In the gas phase, H has an electron affinity of 73 kJ/mol as a free atom. The electron affinity of the Lu atom is 23 kJ/mol.